DFT results

- Dy5Au2Sb (space group I4/mcm, No. 140): r²SCAN shear modulus 27.9 GPa, Young's modulus of elasticity 74.0 GPa, Poisson's ratio 0.33, calculated density 10.5 g/cm³, inverse volume compressibility 71.0 GPa, universal anisotropic index 0.63
- VRuPd (space group Cmc21): r²SCAN free-carrier plasma energy without interband screening 4.54 eV, minimum Drude plasma frequency over polarization directions 3.44 eV, lowest-energy plasmon 10.07 eV, plasmonic FOM (−Re ε/Im ε) at 633 nm 0.08, solar absorptance of an opaque sample 34 %, visible light transmittance of a 10 nm film 11 %
- C7H5F2NO (space group P21, No. 4): r²SCAN+D3(BJ)-ATM V/N 9.9 Å³ per atom [expt.: volume 10.34 Å³/atom (123 K, diffraction)]
- CdGaAlS4 (space group I-4, No. 82): r²SCAN shifted to the HSE06 gap refractive index extrapolated to infinite wavelength 2.24, high-frequency dielectric constant 5.02, refractive index n (λ = 589 nm) 2.33, birefringence in the long-wavelength limit 0.012, birefringence (λ = 589 nm) 0.011, reciprocal dispersive power 19
- BaMgVF6 (space group P-31c, No. 163): r²SCAN+U (remark: without LO-TO splitting) highest Γ-point phonon frequency 524 cm-1
- La2NiCu3Sb4 (space group P-4m2, No. 115): r²SCAN ΔEf -0.61 eV atom⁻¹
- (100) Ca4Pd2N surface (space group I4/mmm, No. 139), 7.0 Å film: HSE03 calculated electronic band gap 0.00 eV
- (100) ScCoBN surface (space group P4/nmm, No. 129), 4.9 Å film: vdW-DF3-opt2 (remark: doubtful: it includes the strain energy of another functional's geometry) E_surf 2.75 J m⁻²
- silver indium diselenide (AgInSe2) (space group P3m1, No. 156), (11-20) surface plane, 6.4 Å film: PBEsol surface ionisation energy 5.34 eV
- ferroelectric lithium metatantalate (space group R3c, No. 161), F-for-O substitution (F_O), in the growth that favours it most: r²SCAN with HSE06 band edges (remark: further charges may be stable) defect formation energy at mid-gap -1.12 eV
- YScO3/Sr0.5Ca0.5ZrO3 on YScO3(001): a dielectric-dependent hybrid+SOC valence band lineup (YScO3 measured from Sr0.5Ca0.5ZrO3) 0.607 eV, calculated Eg(YScO3) 6.718 eV, calculated Eg(Sr0.5Ca0.5ZrO3) 5.894 eV
- Ba2Ca3Au4 (space group P21/c): r²SCAN V/N 29.5 Å³ per atom
- (11-21) HoCuAl surface (space group P-62m, No. 189), outermost layer 2 Cu, subsurface 2 Ho: r²SCAN work function 3.45 eV
- (0001) BaFe4O7 surface (space group P63/m, No. 176), outermost layer Fe, subsurface 3 O, from the bulk band edges: HSE06 surface ionisation energy 5.64 eV
- BaSn3 (space group P63/mmc): linear response in PBEsol electron-phonon coupling constant λ 0.62
- Fe11O12 (space group P-1, No. 2): r²SCAN+U mean atoms-in-molecules (AIM) charge on Fe 1.51 e, mean atoms-in-molecules (AIM) charge on O -1.39 e